1. MgCdHgSe3 in P3m1, no. 156, under biaxial strain of +0.8% in the (11-20) plane: GGA-PBEsol E_strain 0.754 meV/atom, average in-plane normal stress (+ tensile, − compressive) 0.599 GPa
2. LiBeP in P4/nmm, no. 129, temperature: 600, doping: 20: r²SCAN p-type power factor along the optimal axis relative to the polycrystalline average 1.36
3. Tl2GeI4 in Pbca, no. 61: r2SCAN+rVV10 formation energy -0.50 eV atom⁻¹
4. LiMnBr4 in I-4, no. 82: r2SCAN+U magnetic moment per atom 0.00 Bohr magnetons per atom
5. ZrNbZn4 in F-43m, no. 216: GGA-PBEsol density 8.09 g/cm3, density of states at the Fermi level 0.96 per eV per atom
6. cubic caesium lead bromide in Pm-3m, no. 221: r2SCAN+rVV10 density 4.73 g/cm3, energy relative to competing phases 36 meV/atom, cohesion energy 3.12 eV atom⁻¹; vs observed: CsPbBr3 (orthorhombic, Pnma): density 4.86 g/cm³
7. AgMg2InS4 in Cm, no. 8: r²SCAN cell volume per atom 23.6 Å³ per atom
8. LN-type zinc metatitanate: r²SCAN hydrostatic piezoelectric coefficient d_h 8.8 pC/N, lowest principal piezoelectric d coefficient (E ∥ polar axis) -1.1 pC/N, max. piezoelectric shear coefficient d_shear 38.4 pC/N, maximum thickness-shear electromechanical coupling coefficient k² 18.6 %
9. Mg2ZnCdHg2Te6 in Pmn21, no. 31, 2:2 superlattice: r²SCAN average electron effective mass 0.10 m_0
10. SiO2 in I41/amd: HSE06@PBE calculated smallest direct gap 8.937 eV; vs observed: SiO2 (P42/mnm): optical gap 8.75 eV (single crystal, 290 K, optical absorption threshold)
11. Pd3Cd in I4/mmm, no. 139, spin-paired calculation: r²SCAN formation energy -0.30 eV atom⁻¹
12. ordered Ga0.8Al0.2P in Imm2, no. 44, neutral phosphorus-site vacancy (next to 2 Al and 2 Ga), supercell size: 30 atoms: r²SCAN (remark: doubtful: the moment doesn't fit the electron count, so bands are partly filled on this k-mesh) net spin magnetization integrated over the cell 0.574 Bohr magnetons, largest atomic spin magnetic moment 0.054 Bohr magnetons
13. CsTaSe3 in P63mc, no. 186: HSE calculated lowest direct bandgap 0.54 eV
14. lithium aluminum tetrafluoride in Cccm, no. 66, gap: HSE06, wavelength: 589, thickness: 500: r²SCAN calculated Kane energy parameter of the lowest vertical band-to-band transition 0.00 eV
15. Ca4Ir7As6 in Im-3m, no. 229: PBEsol, Reuss's bound at 300 K bulk modulus in the Reuss approximation at room temperature calculated with the PBEsol functional 142.7 GPa
16. MoSTe in F-43m, no. 216: WC DOS near E_F (about ±0.4 eV) 0.674 states/eV per atom